First-principles data

CsCl-type PrHg(100)/cubic TaN(100) by r2SCAN+rVV10 → work of separation 2.12 J/m², shortest distance across 2.39 Å, contact potential -0.0458 eV
ZnBeTe2 (Pmn2_1) by r2SCAN and r2SCAN+rVV10 (remark: signs depend on the cell's orientation) → electrons' part of the Pockels coefficient (r33) -2.44 pm/V, electrons' part of the Pockels coefficient (r23) 0.75 pm/V, electrons' part of the Pockels coefficient (r13) 0.72 pm/V, electrons' part of the Pockels coefficient (r42) 0.76 pm/V, electrons' part of the Pockels coefficient (r51) 0.71 pm/V
K2Cd2OSe2 (C2/m) by SevenNet-0 (machine-learned potential) (remark: without LO-TO splitting) → highest zone-center phonon 481 cm-1
ZrMnFe (Amm2), double counting: fixed, bands: pbesol, kelvin: 300 by PBEsol+DMFT at 300 K with a fixed double counting → magnetic ions' share of the states at the poorer edge of the gap by DMFT, taken as 0 if there is no gap or a wide band sets it 0.00 %
Ge5Si11 (Cm), In on Ge's site, site 2a at 0.87 0 0.06, in the growth that favours it most by r2SCAN with HSE06 band edges → formation energy with Fermi level in mid gap 0.99 eV
CdI2-type HfSe2, +2% uniaxial strain along [0001] by r2SCAN+D3(BJ) → volume 25.5 Å³/atom
YCoSn3 (I4mm) by DFT-r2SCAN → volume 22.9 Å³/atom
PdBe3 (I4/mmm) by DFT-r2SCAN → density 5.64 g/cm³, energy above competing phases 72 meV/atom, cohesive energy 4.18 eV/atom, states at Fermi level 0.20 per eV per atom
RuNbO4 (I4_1md) by DFT-r2SCAN → highest mode slope 5.7 cm-1/GPa, highest mode Gruneisen parameter 1.78, least Gruneisen parameter of modes from 50 cm-1 -8.3, bulk modulus 251 GPa
Ta4AlC3 (P63/mmc) by B3LYP → isotropic shear modulus 145 GPa, isotropic Young's modulus 363 GPa, isotropic Poisson's ratio 0.248, elastic constant C11 464 GPa, elastic constant C12 141 GPa, elastic constant C13 129 GPa [experiment: shear modulus = 132 GPa, Young's modulus = 324 GPa (β, 413 MAX phase), Poisson's ratio = 0.23 (β)]
A15 Ti3Ir (Pm-3n) by PBEsol+DMFT at 600 K with a fixed double counting → magnetic ions' share of the states at the poorer edge of the gap by DMFT, taken as 0 if there is no gap or a wide band sets it 0.00 %
1L GaSe on a NbN(100) electrode by r2SCAN+rVV10 → unrelaxed work of separation 0.862 J/m², spacing 2.776 Å, work function of the contact 3.151 eV, change of vacuum level on adding the sheet 0.551 eV
Sc4AsTeSeS (Imma), Imma order with 100% unlike pairs by MACE-MPA-0 (machine-learned potential) → formation energy -1.52 eV/atom
TiPt6Al (P4/mmm) by DFT-r2SCAN → nearest neighbours (Pt–Pt) 2.75 Å, nearest neighbours (Ti–Pt) 2.75 Å, nearest neighbours (Pt–Al) 2.76 Å
Sr6YMn(BO3)6 (P-1) by r2SCAN+U → rms displacement along one axis at 298 K (Sr) 0.085 Å, rms displacement along one axis at 298 K (Y) 0.074 Å, rms displacement along one axis at 298 K (Mn) 0.069 Å, rms displacement along one axis at 298 K (B) 0.078 Å, rms displacement along one axis at 298 K (O) 0.093 Å
YAgAuIn (F-43m) by DFT-r2SCAN (remark: metallic, and in good metals electrons carry most of the heat) → electronic thermal conductivity by Wiedemann Franz at 300 K 32 W/(m K), bulk over shear modulus 3.56, longitudinal sound speed 3.59 km/s, transverse sound speed 1.62 km/s, mean sound speed 1.83 km/s, Debye temperature 198 K, minimum lattice thermal conductivity 0.50 W/(m K)
SrCd4O5 (I4/m) by DFT-r2SCAN → electron effective mass 0.22 m_e
SrAlCmO4 (I4mm) by DFT-HSE06 → calculated least direct gap 4.86 eV, calculated band gap with spin-orbit coupling 4.49 eV
telluronevskite (Bi3TeSe2) (P-3m1), (Bi_Te + Te_Bi) defect complex, charge: 0 by r2SCAN+rVV10 → energy to exchange two nearby atoms 0.32 eV
ScAu (Pnma) by DFT-r2SCAN → volume 20.1 Å³/atom [experiment: ScAu (Pm-3m): volume = 19.14 Å³/atom (diffraction)]
Sc4Ag3Ga (P4/mmm) by DFT-r2SCAN → unscreened plasma energy of free electrons 4.05 eV, least unscreened plasma energy over polarisations 3.21 eV, lowest plasmon 11.85 eV, plasmonic quality −ε1/ε2 at 633 nm 0.27, sunlight absorbed by an opaque piece 44 %, daylight through a 10 nm film 40 %
BaRh2Ge4S6 (Pbca), (001) surface, ending in GeS over Ge, from the bulk band edges by DFT-r2SCAN → surface electron affinity 3.79 eV
Li3MnO4 (Pmn2_1) by r2SCAN+U → volume 10.3 Å³/atom
Nd2Ir2O7 (Imm2) by DFT-r2SCAN → density 9.32 g/cm³, energy above competing phases 38 meV/atom, states at Fermi level 0.34 per eV per atom
Sn–Zn–O glass (24.8 at.% Sn, 12.8 at.% Zn and 62.4 at.% O) by r2SCAN+rVV10 (remark: a learned potential made the glass) → Cahill-Pohl minimum thermal conductivity at 300 K 0.99 W/(m K), Cahill-Pohl minimum thermal conductivity at high temperature 1.1 W/(m K), longitudinal speed of sound 5.38 km/s, transverse speed of sound 2.76 km/s
La3Se2S (I4/mmm) by r2SCAN+rVV10 → formation energy -2.33 eV/atom
Nd3NbO7 (Cmcm) by DFT-r2SCAN → hole mass (along b) 1.1 m_e, hole mass (along a) 2.4 m_e, hole mass (along c) 4.9 m_e
LiF (Fm-3m) by B3LYP → Debye temperature 712 K [experiment: Debye temperature = 737 K (calorimetric, from T^3 law near 0 K)]
cubic BP(100)/tetragonal Bi2OS2(001) by r2SCAN+rVV10 → shortest distance across 1.75 Å
MgCdSn2As4 (I-4), at 300 K by r2SCAN+rVV10 → lattice thermal conductivity (a) 7.6 W/(m K), lattice thermal conductivity (b) 7.6 W/(m K), lattice thermal conductivity (c) 7.3 W/(m K)
Sr2PdAlGa2 (P-6m2) by vdW-DF3-opt1 → calculated band gap 0.00 eV
K3PuCl6 (R-3) by r2SCAN+rVV10 → magnetisation 0.17 T